DFT results

* monoclinic Ti$_{4}$PdBi (space group C2/m): r2SCAN meta-GGA mean atomic volume 17.7 Å³ per atom
* cubic Rn (space group Im-3m), at 3 GPa: PET-MAD-S 1.6+D3(BJ) (machine-learned potential) mean atomic volume 49.1 Å³ per atom
* monoclinic CoFe$_{2}$Cu$_{2}$ (space group P2/m): PET-OMat-S (machine-learned potential) mean atomic volume 11.6 Å³ per atom
* monoclinic Sc$_{2}$C$_{3}$N$_{6}$ (space group C2/m): r2SCAN meta-GGA mean atomic volume 11.0 Å³ per atom
* orthorhombic OsGaAl (space group Fdd2): r2SCAN meta-GGA mean atomic volume 13.9 Å³ per atom
* tetragonal Ti$_{8}$CoAu$_{3}$ (space group P4/mmm): r2SCAN meta-GGA mean atomic volume 16.3 Å³ per atom
* rhombohedral TiNb$_{4}$ (space group R-3m): TM mean atomic volume 17.6 Å³ per atom
* monoclinic Nb$_{5}$Pt (space group C2/m): OFR2 mean atomic volume 17.2 Å³ per atom
* CsMgBr3 (space group P63/mmc): vdW-DF-cx mean atomic volume 32.2 Å³ per atom
* rhombohedral Be$_{2}$CdZn$_{2}$Se$_{5}$ (space group R3m): r2SCAN meta-GGA mean atomic volume 21.6 Å³ per atom
* orthorhombic Rh$_{4}$GaAs (space group Pmc2$_{1}$): r2SCAN meta-GGA mean atomic volume 14.0 Å³ per atom
* orthorhombic NaMgPO$_{4}$ (space group Pnma): r2SCAN meta-GGA mean atomic volume 11.1 Å³ per atom [expt.: NaMgPO4 (P212121): volume 10.93 Å³/atom (diffraction)]
* monoclinic Y$_{2}$CoGeO$_{6}$ (space group P2$_{1}$/c): r2SCAN+U mean atomic volume 11.1 Å³ per atom
* Hg5SeTe4 (space group I-4): DFT (PBEsol) mean atomic volume 33.3 Å³ per atom
* CoAl2Si (space group P63/mmc): r2SCAN meta-GGA mean atomic volume 13.1 Å³ per atom
* tetragonal LaY$_{3}$Ag$_{2}$ (space group P4/mmm), under uniaxial strain of +1.2% in the [110] direction: BEEF-vdW mean atomic volume 28.2 Å³ per atom
* rhombohedral GaSbPo$_{2}$ (space group R-3m): r2SCAN+D4 mean atomic volume 31.1 Å³ per atom
* AcTa2O6 (space group P4/mmm): r2SCAN+rVV10 mean atomic volume 14.2 Å³ per atom
* orthorhombic Hf$_{8}$Ni$_{4}$N (space group Imma): r2SCAN meta-GGA mean atomic volume 16.8 Å³ per atom
* trigonal Cd$_{2}$OS (space group P3m1): r2SCAN meta-GGA mean atomic volume 20.5 Å³ per atom
* monoclinic SrMg$_{2}$F$_{6}$ (space group C2/m): DFT (PBEsol) mean atomic volume 14.2 Å³ per atom
* tetragonal RbIn$_{4}$ (space group I4/mmm): r2SCAN+rVV10 mean atomic volume 30.2 Å³ per atom
* hexagonal NbMoMn$_{3}$P$_{5}$ (space group P-6m2): r2SCAN+rVV10 mean atomic volume 14.1 Å³ per atom
* In2MnSnS4 (space group I-42m): N12 mean atomic volume 23.6 Å³ per atom